Crystal & Space group & System & Theory & Remark & Atomic volume [Å³/atom] & lab value \\
\hline
RbCl$_2$F & #123 & -0.5% strain applied along the [100] axis & SCAN & - & 26.5 & - \\
CaAcTcN4 & P2_1/m & - & r2SCAN meta-GGA & - & 16.6 & - \\
Rh$_6$NiV & #139 & - & r2SCAN meta-GGA & - & 13.2 & - \\
WTiK$_2$N$_4$ & #82 & - & MS-PBEl & - & 18.1 & - \\
V$_3$HfO$_9$ & #9 & - & r2SCAN+U & - & 16.8 & - \\
Ru2Si & Fm-3m & - & DFT-LDA & - & 14.1 & - \\
Ba$_2$O$_2$Te & #12 & - & MACE-MPA-0 (machine-learned potential) & - & 26.5 & - \\
ZnHg$_3$MgTe$_5$ & #160 & external pressure of 3 GPa & DFT (PBEsol) & - & 31.0 & - \\
Fe$_2$BiLaO$_6$ & #155 & - & DFT (PBEsol) & doubtful & 11.2 & - \\
FeVNb$_2$ & #123 & - & r2SCAN meta-GGA & - & 15.1 & - \\
Co$_3$TaTi$_4$ & #123 & -0.8% strain applied along the [110] axis & PET-OMat-S (machine-learned potential) & - & 14.3 & - \\
hexagonal C40 TiSi$_2$ & - & +1% strain applied along the [1-100] axis & HSEsol & - & 13.7 & unstrained TiSi2 (Fddd): volume = 14.14 Å³/atom (diffraction) \\
AlCrCu$_2$O$_4$ & #12 & - & DFT (PBEsol) & - & 10.2 & - \\
Zn$_2$MgSc & #194 & - & r2SCAN meta-GGA & - & 18.1 & - \\
scheelite NbLaO$_4$ & - & +1.6% biaxial strain parallel to (001) & r2SCAN meta-GGA & - & 14.4 & unstrained NbLaO4 (C2/c): volume = 13.95 Å³/atom (diffraction) \\
TaAu$_2$AgTe$_4$ & #85 & - & r2SCAN+rVV10 & - & 37.9 & - \\
AlPt$_2$Ba & #59 & - & r2SCAN meta-GGA & - & 23.8 & - \\
Sc$_3$AsSe$_2$ & #12 & - & r2SCAN meta-GGA & - & 20.5 & - \\
VFe4Ga & Cmmm & - & r2SCAN meta-GGA & - & 12.3 & - \\
ordered Sn$_{0.5}$Ge$_{1.5}$C & #156 & external pressure of 5 GPa & PET-MAD-S 1.6 (machine-learned potential) & - & 16.1 & - \\
LuY$_2$Mg$_3$ & #123 & - & MACE-MPA-0 (machine-learned potential) & - & 27.0 & - \\
ordered Si$_{0.5}$Ge$_{0.125}$Sn$_{0.375}$ & #25 & - & DFT (PBEsol) & - & 25.3 & - \\
Nb3HfO8 & Pmmm & +2% uniaxial strain along [100] & PET-OMAD-S (machine-learned potential) & - & 11.9 & - \\
CdPb$_3$SeTe$_3$ & #38 & - & PET-OMat-S (machine-learned potential) & - & 32.9 & - \\
MnMgGeO$_4$ & #74 & - & r2SCAN+U & - & 11.0 & - \\
ZnNa$_3$K$_3$F$_8$ & #166 & - & r2SCAN meta-GGA & - & 15.6 & - \\
In$_3$Te$_4$Br & #8 & - & r2SCAN+rVV10 & - & 36.1 & - \\
GaCoMnTi & #216 & -0.8% biaxial strain parallel to (001) & r2SCAN meta-GGA & doubtful & 13.5 & - \\
ordered Cd$_{0.5}$Zn$_{0.5}$O & #31 & - & PET-MAD-S 1.6 (machine-learned potential) & - & 13.7 & - \\
VZn$_2$O$_4$F & #31 & - & r2SCAN+rVV10 & - & 16.9 & - \\
Ni$_3$CoSi$_8$ & #221 & -2.25% strain applied along the [110] axis & MACE-MPA-0 (machine-learned potential) & - & 13.2 & - \\
CuPt$_5$P & #123 & +1.5% biaxial strain parallel to (001) & r2SCAN meta-GGA & - & 15.1 & - \\